Computed values

When La2IrAg (Pnma) is calculated with r2SCAN, the electric field gradient Vzz at La is 6.71 ×10²¹ V/m², the absolute value of eQV_zz/h at the lanthanum nucleus is 33.4 MHz, the highest ν_NQR(La) is 6.69 MHz, the electric field gradient Vzz at Ag is 2.76 ×10²¹ V/m² and the EFG asymmetry parameter η at the Ag site is 0.23.
When Co2RhTe6 (C2/m) is calculated with r2SCAN, the average volume per atom is 22.8 Å3/atom.
We ran HSE06 on Ca2BiTaO6 (Fm-3m) and found that its me* is 0.58 m₀.
When a Mg(Sc) center in Ba3Sc(CO3)F7 (Cmcm) is calculated with HSE06, the transition level ε(1−/0) measured from the VBM is 1.25 eV and the transition level ε(1−/0) measured down from the CBM is 5.90 eV.
We ran r2SCAN on the (0 1 1) surface plane of MgNb2O4 (Pbcm) (Nb-terminated, with 2 O beneath) and found that its workfunction is 2.80 eV.
We ran r2SCAN+rVV10 shifted to the HSE06 gap on AuTeBr8 (P-1) and found that its principal refractive index at 589 nm (axis inclined 28° to c) is 2.47, its principal refractive index at 589 nm (36° from b) is 2.87 and its n(589 nm) at 18° from the a axis is 3.02.
We ran N12-SX on AgBSe2 (Cc) (at 2 GPa) and found that its calculated VBM–CBM gap is 1.69 eV.
We ran r2SCAN on Co4RhGa5 (P4/mmm) and found that its calculated VBM–CBM gap is 0.00 eV.
When Pd2AgCu3 (P4/mmm) is calculated with r2SCAN+D3(BJ), the mean density of states in a window of roughly ±0.2 eV centred on EF is 0.214 states/eV per atom and the ΔE relative to I4/mmm is 5.84 meV per atom.
When TiPdPb (F-43m) is calculated with r2SCANh, the calculated VBM–CBM gap is 0.79 eV.
We ran r2SCAN on Rh3Zn5 (Cmmm) and found that its interband imaginary permittivity ε″ at 0.5 eV is 41, its interband imaginary permittivity ε″ at 0.75 eV is 37, its interband imaginary permittivity ε″ at 1 eV is 40, its interband imaginary permittivity ε″ at 1.25 eV is 36, its interband imaginary permittivity ε″ at 1.5 eV is 26 and its interband imaginary permittivity ε″ at 2 eV is 21.
We ran r2SCAN+rVV10 on non-crystalline S44Te35Ge21 (remark: a learned potential made the glass; the alloy has partly unmixed; this method failed its lab check; its conductivities tend to be low) and found that its AF thermal conductivity at 600 K is 0.152 W/m·K.
We ran HSE06 with r2SCAN's spin-orbit shift on MgI2 on antimonene and found that its calculated band gap Eg of antimonene is 1.47 eV and its calculated band gap Eg of MgI2 is 4.25 eV.
When CsRb2ReO4 (I-42m) is calculated with HSE06+BSE, the binding energy Eb of the lowest-energy direct exciton is 2.469 eV.
We ran r2SCAN+rVV10 on Rb2AlBr5 (I4mm) and found that its average volume per atom is 35.0 Å3/atom.
When HfZrBiP (P-6m2) is calculated with r2SCAN, the absolute value of eQV_zz/h at the zirconium nucleus is 6.12 MHz, the highest ν_NQR(Zr) is 1.84 MHz, the electric field gradient Vzz at P is 0.15 ×10²¹ V/m² and the EFG asymmetry parameter η at the P site is 0.00.
We ran r2SCAN+D3(BJ) on Cs2HfCl4Br2 (C2/m) and found that its softest optical mode frequency at q = 0 (negative if unstable) is 39.16 cm⁻¹, its average electronic part of the relative permittivity is 3.049 and its n_avg (long-wavelength limit, mean over directions) is 1.746.
When La4Sb3O4 (Amm2) is calculated with r2SCAN, the modulus of rigidity (G) is 34.6 GPa, the elastic modulus is 89.3 GPa, the ν is 0.29, the density is 6.30 g/cm³, the inverse volume compressibility is 70.6 GPa and the AU is 0.59.
We ran r2SCAN on ScSe2 (C2/m) (calculated at 600 K) and found that its ω at 50% κph accumulation (100 nm grains) is 63 cm⁻¹ and its ω at 90% κph accumulation (100 nm grains) is 161 cm⁻¹.
When Ba2Ca3Rh2 (C2/m) is calculated with r2SCAN, the CIELAB lightness L* is 77, the redness (a*) is 0.00, the b* is 1 and the colour coordinate C* (CIELAB) is 1.
When Al3PBi2 (P3m1) is calculated with PBEsol (remark: metallic, and in good metals electrons carry most of the heat; the lattice part leaves out scattering by electrons, so may be too high), the softest optical mode frequency at q = 0 (negative if unstable) is 29.73 cm⁻¹, the lattice thermal conductivity at 300 K, averaged over x, y and z is 9.116 W/m·K, the κ_lat ⊥ c at 300 K is 9.773 W/m·K, the phonon thermal conductivity along the c-axis at 300 K is 7.802 W/m·K and the average κL at 300 K (isotopically pure) is 9.116 W/m·K.
When D022 VPt3 is calculated with r2SCAN, the ρ × λ (worst axis) is 13.6 ×10⁻¹⁶ Ω m².
We ran r2SCAN on Sr2Cu2ZnO2S2 (I4/mmm) and found that its electric field gradient Vzz at O is 5.68 ×10²¹ V/m², its EFG asymmetry parameter η at the O site is 0.76, its absolute value of eQV_zz/h at the oxygen nucleus is 3.51 MHz, its highest ν_NQR(O) is 0.968 MHz, its electric field gradient Vzz at S is 0.45 ×10²¹ V/m² and its EFG asymmetry parameter η at the S site is 0.00.
When HCoO2 (P21) is calculated with rVV10 (remark: doubtful: it relaxed to a cell whose proportions differ from the given one's by over 8%), the average volume per atom is 8.3 Å3/atom. When HCoO2 (P63/mmc) is measured, the volume is 7.77 Å³/atom (diffraction).
When BaSrSi (P4/nmm) is calculated with r2SCAN, the energy above the ground-state hull is 37 meV per atom, the E_coh per atom is 3.27 eV atom⁻¹ and the density is 3.76 g/cm³.
When Ba2PdCuP2 (P-6m2) is calculated with r2SCAN, the phonon energy ħω below which 50% of the resistivity ρ(77 K) arises is 11 meV.
When Sr2ZrTaO6 (C2/m) is calculated with r2SCAN, the n(Zr 4d) per atom summed over filled states is 2.1, the centre of gravity of the occupied Zr 4d states with respect to the Fermi energy is -6.34 eV, the n(Ta 5d) per atom summed over filled states is 2.6, the centre of gravity of the occupied Ta 5d states with respect to the Fermi energy is -6.80 eV, the n(O 2p) per atom summed over filled states is 5.1 and the centre of gravity of the occupied O 2p states with respect to the Fermi energy is -6.45 eV.
We ran r2SCAN on HfTa2Ga4 (I4/mmm) and found that its n(Ga 4p) per atom summed over filled states is 2.3 and its centre of gravity of the occupied Ga 4p states with respect to the Fermi energy is -3.87 eV.
When sudovikovite (platinum diselenide) is calculated with r2SCAN+rVV10, the lattice parameter along the a axis is 3.729 Å, the unit cell dimension c is 5.277 Å, the density is 9.227 g/cm³, the average distance from each atom to its closest neighbor is 2.515 Å and the mean separation ⟨d⟩ between platinum and its 6 closest neighbors is 2.515 Å. When PtSe2 (P-3m1) is measured, a = 3.73, c = 5.07 Å (CdI2 type, X-ray diffraction) and the density is 9.53 g/cm³.
We ran r2SCAN on ordered Mg0.25Zn0.75S (P-43m) and found that its average volume per atom is 20.3 Å3/atom.
When Ag2MgCoF6 (P21/c) is calculated with r2SCAN+U, the elastic constant C11 is 144 GPa, the elastic constant C12 is 81.6 GPa, the elastic constant C13 is 85.4 GPa, the elastic constant C22 is 134 GPa, the elastic constant C23 is 64.1 GPa and the elastic constant C33 is 135 GPa.
When Mg2SnTe3 (Immm) is calculated with PET-OMAD-S (machine-learned potential), the average volume per atom is 27.5 Å3/atom.